[r2SCAN+rVV10] amorphous In41Sn32Zn27 oxide (remark: a learned potential made the glass): minimum thermal conductivity at 300 K (Cahill-Pohl model) = 0.93 W m⁻¹ K⁻¹, Cahill minimum lattice thermal conductivity κ_min at high temperature = 1.0 W m⁻¹ K⁻¹, longitudinal sound velocity = 5.02 km s⁻¹, transverse sound speed cT = 2.58 km s⁻¹
[DFT-r2SCAN] Ca₂Zn₃Ga (space group No. 8): λ_dip (reflectance) = 670 nm, dip reflectivity R_dip = 61 %
[PET-OMAD-S (machine-learned potential)] SrCa₂Ga₄ (space group No. 71), (001)-plane biaxial strain: +2.4%: energy difference ΔE with respect to the unstrained lattice = 6.667 meV per atom, avg. in-plane stress (+ = tension) = 1.706 GPa
[r2SCAN+rVV10] a-Se₄₃Ge₄₀As₁₇ (remark: a learned potential made the glass; this method failed its lab check; its conductivities tend to be low): κAF at 100 K = 0.166 W m⁻¹ K⁻¹, κAF at 150 K = 0.179 W m⁻¹ K⁻¹, κAF at 200 K = 0.184 W m⁻¹ K⁻¹, κAF at 250 K = 0.187 W m⁻¹ K⁻¹, κAF at 400 K = 0.190 W m⁻¹ K⁻¹, κAF at 500 K = 0.191 W m⁻¹ K⁻¹
[DFT-r2SCAN] MnRhIrGa (space group No. 216): orbital-resolved DOS at EF for Mn 3d (eV⁻¹ per Mn atom) = 0.33, orbital-resolved DOS at EF for Rh 4d (eV⁻¹ per Rh atom) = 0.63, orbital-resolved DOS at EF for Ir 5d (eV⁻¹ per Ir atom) = 0.63, orbital-resolved DOS at EF for Ga 4s (eV⁻¹ per Ga atom) = 0.022, orbital-resolved DOS at EF for Ga 4p (eV⁻¹ per Ga atom) = 0.11
[DFT-r2SCAN] MgP2O6 (space group C2/c): dimensionless Fröhlich coupling strength for electrons = 2.00, polaron binding energy for electrons = 178 meV, electron polaron mass = 0.75 m_0, Fröhlich electron-phonon coupling parameter for holes = 5.18, polaronic binding energy of a hole = 479 meV, mean longitudinal optical phonon energy = 87 meV
[DFT-HSE06] antifluorite Mg₂Ge (space group No. 225), (110) face, 11.2 Å thick film (remark: doubtful: it includes the strain energy of another functional's geometry): surface energy γ = 0.84 J m⁻²
[r2SCAN+rVV10] Rb₃LaPu₂Se₆ (space group No. 12): modulus of the Pu atomic spin moment with SO coupling = 4.67 μB, total spin magnetization with SOC = 9.72 μB per formula unit
[r2SCAN+rVV10] Al7Sb9 (space group F-43m), (211) surface: surface energy γ = 0.70 J m⁻²
[r2SCAN+U] Cu₄ZnTa₃O₁₂ (space group No. 146): bulk modulus B = 177 GPa
[DFT-HSE06] Hf₂InO (space group No. 194) (remark: doubtful: it includes the strain energy of another functional's geometry): formation energy per atom = -1.27 eV/atom
[DFT-r2SCAN] GdYCF₂ (space group No. 156): 2p orbital population per C atom (occupied states) = 3.4, occupied C 2p band centre relative to the VBM = -0.62 eV, 2p orbital population per F atom (occupied states) = 5.6, occupied F 2p band centre relative to the VBM = -6.60 eV
[r2SCAN+U] LuYCr2O8 (space group F222): calculated energy band gap = 0.36 eV
[DFT (LDA)] PdPb2 (space group I4/mcm): longitudinal sound velocity = 3.06 km s⁻¹, S-wave velocity VS = 1.35 km s⁻¹, ΘD = 161 K; vs measured: Debye temperature 152 K (calorimetric, low-temperature specific heat)
[r2SCAN+U] Cs₂GaNpBr₆ (space group No. 12): net magnetization = 0.12 T
[r2SCAN+rVV10] Rb2CrSe2 (space group Ibam): V/N = 32.1 Å³/atom
[r2SCAN+rVV10 with HSE06 band edges] R-3m KBiS2(10-11) on Fd-3m Si(100), fit 3: valence band offset (KBiS₂ relative to Si) = -1.64 eV, conduction band offset (KBiS₂ relative to Si) = -1.06 eV
[HSEsol] BaCN₂ (space group No. 166): calculated energy band gap = 3.98 eV
[DFT-r2SCAN] NbB (space group No. 166): calculated energy band gap = 0.00 eV; vs measured: NbB (B_f, Cmcm): band gap 0 eV (a metal, no gap)
[r2SCAN+rVV10] Cs₂PdSe₂ (space group No. 71): b-axis hole effective mass = 0.91 m_0, hole eff. mass (a direction) = 1.1 m_0, c-axis hole effective mass = 2.0 m_0
[HSEsol] Mg₂YAs₂ (space group No. 164), (0001) face, 13.7 Å thick film (remark: doubtful: it includes the strain energy of another functional's geometry): surface energy γ = 0.73 J m⁻²
[DFT-r2SCAN] tetragonal GeP (space group I4mm): reflectance (λ = 450 nm) = 58 %, reflectance (λ = 550 nm) = 48 %, reflectance (λ = 633 nm) = 51 %, reflectance (λ = 650 nm) = 52 %
[DFT-PBEsol] LiInSSe (space group No. 24): minimum optical phonon frequency ω_min at the Γ point (imaginary modes negative) = 70.42 cm⁻¹, one-third of the trace of the high-frequency dielectric tensor = 5.649, zero-frequency electronic refractive index (directional average) = 2.377
[PBE0] AlIn₃P₃Sb (space group No. 6), uniaxial strain ∥ [100]: -1.2%: calculated energy band gap = 1.57 eV
[DFT-r2SCAN] Ta₃Ge (space group No. 86): pressure derivative of the highest mode frequency = 2.2 cm-1/GPa, mode Grüneisen parameter of the highest-frequency phonon = 1.63, lowest mode Grüneisen constant from 50 cm-1 upwards = 1.1, bulk modulus = 212 GPa
[PET-OMAD-S (machine-learned potential)] KBC (space group No. 194): bulk modulus B = 112 GPa
[DFT-r2SCAN] AgC₂N₃ (space group No. 62), uniaxial strain ∥ [001]: -2% (remark: without LO-TO splitting): highest optical phonon frequency at Γ = 2351 cm⁻¹
[DFT-r2SCAN] GaAl (space group No. 141): CIE L* = 97, CIE a* = 0.00, b* = 0.00, CIELAB chroma C* = 1
[r2SCAN with HSE06's shift] a-Al₂O₃-GeO₂-SiO₂ (molar ratio 63.9:27.9:8.2) (remark: a learned potential made the glass): calculated Tauc gap = 4.852 eV, RI at 633 nm = 1.698
[DFT-r2SCAN] YMg₄Au₅ (space group No. 123): ρλ along the worst axis = 13.1 ×10⁻¹⁶ Ω m²
[DFT-r2SCAN] CsPaV₂O₈ (space group No. 164): Vzz at the V nucleus = -2.43 ×10²¹ V/m², vanadium electric field gradient (EFG) asymmetry parameter = 0.00, magnitude of the V quadrupole coupling constant = 3.06 MHz, frequency of the uppermost V NQR line = 0.656 MHz
[DFT-r2SCAN] Ca₆AgGa (space group No. 139): CIE L* = 86, CIE a* = -1, b* = 19, CIELAB chroma C* = 19